Simulation summary

Task: estimate the GGA-PBE result for SiO2 (I4132).
Answer: density 1.24 g/cc, E$_{compound}$ − E$_{competing}$ phases 160 meV per atom and cohesive energy per atom 6.23 eV per atom
When SiO2 (low-tridymite) is measured, the density is 2.26 g/cm³ (298 K). When SiO2 (α-tridymite) is measured, the cohesive energy is 6.3675 eV per atom (0 K).

Task: estimate the r2SCAN meta-GGA result for Li$_{2}$ZnF$_{4}$ (Imma).
Answer: density 3.58 g/cc, E$_{compound}$ − E$_{competing}$ phases 11 meV per atom and cohesive energy per atom 4.07 eV per atom

Task: estimate the GGA-PBE result for I-copper tungsten selenide.
Answer: density 5.46 g/cc, E$_{compound}$ − E$_{competing}$ phases -24 meV per atom and cohesive energy per atom 4.04 eV per atom

Q: What does r2SCAN meta-GGA give for SrNi$_{2}$F$_{6}$ (R32)?
A: The density is 4.42 g/cc and the cohesive energy per atom is 4.68 eV per atom.

Task: estimate the r²SCAN+D4 result for hexagonal GST.
Answer: density 6.31 g/cc
In the lab, it shows a density of 6.35 g/cm³ (trigonal, single crystal, X-ray density).

Task: estimate the optB86b-vdW result for HfH$_{2}$Br$_{2}$ (P$\bar{4}$m2).
Answer: density 6.22 g/cc

Q: What does r2SCAN meta-GGA give for ilmenite silver antimonate?
A: The density is 6.67 g/cc, the E$_{compound}$ − E$_{competing}$ phases is 19 meV per atom and the cohesive energy per atom is 3.92 eV per atom.

Q: What does r2SCAN meta-GGA give for Gd2Ir7 (R-3m)?
A: The density is 17.45 g/cc, the E$_{compound}$ − E$_{competing}$ phases is 35 meV per atom, the cohesive energy per atom is 6.95 eV per atom and the N(E$_{F}$) is 0.81 per eV per atom.

Q: What does r²SCAN+rVV10 give for Ca3PN (Pnma)?
A: The density is 2.66 g/cc, the E$_{compound}$ − E$_{competing}$ phases is -114 meV per atom and the cohesive energy per atom is 4.28 eV per atom.

Q: What does r²SCAN+rVV10 give for RaAg2SiSe4 (I222)?
A: The density is 6.11 g/cc, the E$_{compound}$ − E$_{competing}$ phases is -11 meV per atom and the cohesive energy per atom is 3.85 eV per atom.

Q: What does r2SCAN meta-GGA give for BiCoAsO$_{6}$ (C2)?
A: The density is 7.04 g/cc, the E$_{compound}$ − E$_{competing}$ phases is 25 meV per atom and the cohesive energy per atom is 4.29 eV per atom.

Q: What does r²SCAN+U give for 2H-strontium cobaltite?
A: The density is 5.43 g/cc.
In experiments on SrCoO3 (perovskite, Pm-3m), the density is 5.605 g/cm³ (from unit-cell volume).

Q: What does GGA-PBEsol give for NaAsF$_{4}$ (C2)?
A: The density is 2.74 g/cc.

Q: What does r²SCAN+D4 give for HS$_{2}$O$_{4}$Cl$_{3}$ (P1)?
A: The density is 2.16 g/cc.

Q: What does r²SCAN+D4 give for GeSbH4Cl3 (P1)?
A: The density is 2.95 g/cc and the E$_{compound}$ − E$_{competing}$ phases is 137 meV per atom.

Q: What does r²SCAN+rVV10 give for NaCl-type strontium oxide?
A: The density is 5.07 g/cc, the E$_{compound}$ − E$_{competing}$ phases is -847 meV per atom and the cohesive energy per atom is 5.44 eV per atom.
In the lab, it shows a density of 4.99 g/cm³ (rock salt, 300 K, X-ray density) and a cohesive energy of 5.18 eV per atom (with the zero-point motion left in, extrapolated to 0 K, from enthalpies of formation and atomisation).

Task: estimate the r²SCAN+rVV10 result for Sb2Se2ICl (Pmn21).
Answer: density 5.24 g/cc, E$_{compound}$ − E$_{competing}$ phases 10 meV per atom and cohesive energy per atom 2.80 eV per atom

Q: What does r²SCAN+rVV10 give for RbLaTe$_{4}$ (P4/nbm)?
A: The density is 5.46 g/cc, the E$_{compound}$ − E$_{competing}$ phases is -4 meV per atom and the cohesive energy per atom is 3.71 eV per atom.

Task: estimate the r²SCAN+U result for K$_{2}$CoPdF$_{6}$ (R32).
Answer: density 4.13 g/cc and E$_{compound}$ − E$_{competing}$ phases 3 meV per atom

Task: estimate the r2SCAN meta-GGA result for K$_{3}$CuMo$_{2}$O$_{8}$ (C2/c).
Answer: density 3.54 g/cc, E$_{compound}$ − E$_{competing}$ phases 46 meV per atom and cohesive energy per atom 4.91 eV per atom

Q: What does r²SCAN+U give for Ba$_{2}$PaMoO$_{6}$ (Fm$\bar{3}$m)?
A: The density is 7.38 g/cc and the E$_{compound}$ − E$_{competing}$ phases is -41 meV per atom.

Q: What does r²SCAN+rVV10 give for Mg3BaKAs3 (P4/nmm, tetragonal)?
A: The density is 3.82 g/cc, the E$_{compound}$ − E$_{competing}$ phases is 27 meV per atom and the cohesive energy per atom is 3.24 eV per atom.

Q: What does GGA-PBE give for strontium orthosilicate (C2/m)?
A: The density is 4.38 g/cc, the E$_{compound}$ − E$_{competing}$ phases is 33 meV per atom and the cohesive energy per atom is 5.88 eV per atom.
Measurements on Sr2SiO4 (orthorhombic, Pnma) find a density of 4.5 g/cm³ (298 K).

Task: estimate the r²SCAN+U result for Rb$_{3}$Fe$_{2}$F$_{7}$ (I4/mmm).
Answer: density 4.28 g/cc

Task: estimate the r2SCAN meta-GGA result for gamma-triphosphorus pentanitride (Imm2).
Answer: density 3.61 g/cc and cohesive energy per atom 4.60 eV per atom
In the lab, P3N5 (Imm2) shows a density of 3.65 g/cm³ (γ).

Task: estimate the r2SCAN meta-GGA result for ScReC$_{2}$ (R3m).
Answer: density 9.74 g/cc, E$_{compound}$ − E$_{competing}$ phases 60 meV per atom, cohesive energy per atom 7.09 eV per atom and N(E$_{F}$) 0.05 per eV per atom

Q: What does r²SCAN+U+rVV10 give for Na$_{3}$Mn$_{2}$AuO$_{6}$ (C2/m)?
A: The density is 5.65 g/cc and the E$_{compound}$ − E$_{competing}$ phases is 74 meV per atom.

Task: estimate the GGA-PBE result for EuB$_{2}$C$_{2}$ (I4/mcm).
Answer: density 5.89 g/cc, E$_{compound}$ − E$_{competing}$ phases -95 meV per atom, cohesive energy per atom 6.41 eV per atom and N(E$_{F}$) 0.28 per eV per atom

Q: What does r2SCAN meta-GGA give for BiTiBO$_{5}$ (P2$_{1}$/c)?
A: The density is 6.38 g/cc, the E$_{compound}$ − E$_{competing}$ phases is 46 meV per atom and the cohesive energy per atom is 5.87 eV per atom.

Q: What does r²SCAN+rVV10 give for NaCuO (P4/mmm)?
A: The density is 4.16 g/cc, the E$_{compound}$ − E$_{competing}$ phases is 89 meV per atom and the cohesive energy per atom is 3.72 eV per atom.

Task: estimate the GGA-PBEsol result for half-Heusler TiCoAs (F$\bar{4}$3m).
Answer: density 7.107 g/cc, average nearest-neighbour interatomic distance 2.398 angstrom, lattice parameter along the a axis 5.538 angstrom and average distance from the As site to its 4 nearest neighbors 2.398 angstrom

Task: estimate the r²SCAN+rVV10 result for Rb$_{2}$Pt (P6$_{3}$/mmc).
Answer: density 6.28 g/cc, E$_{compound}$ − E$_{competing}$ phases 148 meV per atom and cohesive energy per atom 2.56 eV per atom